## Cd₄Te₆O₁₃Cl₆ (P-1)
r2SCAN+D4 results
formation energy: -1.2 eV atom⁻¹

## LiPdZn₂ (Fm-3m)
r²SCAN results
formation energy: -0.5 eV atom⁻¹

## InTe (C2/m)
r2SCAN+rVV10 results
formation energy: -0.4 eV atom⁻¹
lab value: InTe (I4/mcm): formation enthalpy = -71.2 kJ/mol (298.15 K, direct synthesis in a calorimetric bomb)

## PbHgI₄ (Cm)
r2SCAN+rVV10 results
formation energy: -0.5 eV atom⁻¹

## CsBi₂ClF₆ (C2/m)
r2SCAN+rVV10 results
formation energy: -2.6 eV atom⁻¹

## Rb₂CeI₆ (P-3m1)
r2SCAN+rVV10 results
formation energy: -1.5 eV atom⁻¹

## BaSn3 (R-3m)
r²SCAN results
formation energy: -0.5 eV atom⁻¹
lab value: BaSn3 (P63/mmc): formation enthalpy = -194.6 kJ/mol

## Pt₂In₃ (P-3m1)
WC results
formation energy: -0.5 eV atom⁻¹

## MnUN₂ (Pmmn)
r²SCAN results
formation energy: -1.1 eV atom⁻¹

## As₄Te₃ (R-3m)
r2SCAN+rVV10 results
formation energy: 0.1 eV atom⁻¹

## Y4O5Cl2 (R-3m)
r2SCAN+D4 results
formation energy: -3.7 eV atom⁻¹

## C₃HS₂Cl₃ (P-1)
r2SCAN+D4 results
formation energy: -0.1 eV atom⁻¹

## MoW₇ (Im-3m)
MACE-MPA-0 (machine-learned potential) results
formation energy: 0.0 eV atom⁻¹

## Sr₂CeO₄ (Pbam)
r²SCAN results
formation energy: -3.3 eV atom⁻¹

## CaZr₂S₄ (C2/m)
r²SCAN results
formation energy: -2.0 eV atom⁻¹

## rutile TiO₂
vdW-DF3-opt2 results
formation energy: -3.3 eV atom⁻¹
lab value: formation enthalpy = -945 kJ/mol (rutile, 298 K)

## LaNi2Pt3 (P6/mmm)
r²SCAN results
formation energy: -0.7 eV atom⁻¹

## Ti₂VCN₂ (P3m1)
GGA-PBEsol results
formation energy: -1.4 eV atom⁻¹

## Rb₂MoO₃F₂ (Pm)
r²SCAN results
formation energy: -2.6 eV atom⁻¹

## CH₃NH₃SnI₃ (R3m)
r2SCAN+rVV10 results
formation energy: -0.4 eV atom⁻¹

## LaThIrC₂ (I4mm)
r²SCAN results
formation energy: -0.4 eV atom⁻¹

## CoMnFeO₄ (Pnma)
r2SCAN+U results
formation energy: -1.7 eV atom⁻¹

## 2H-WS2 (P63/mmc)
r2SCAN+D4 results
formation energy: -0.9 eV atom⁻¹
lab value: formation enthalpy = -259.4 kJ/mol, or -0.8962 eV/atom (thermochemical tables)

## MnO(OH) (Pmn21)
r2SCAN+U results
formation energy: -1.7 eV atom⁻¹
lab value: MnO(OH) (monoclinic, P21/c): formation enthalpy = -577 kJ/mol (298 K)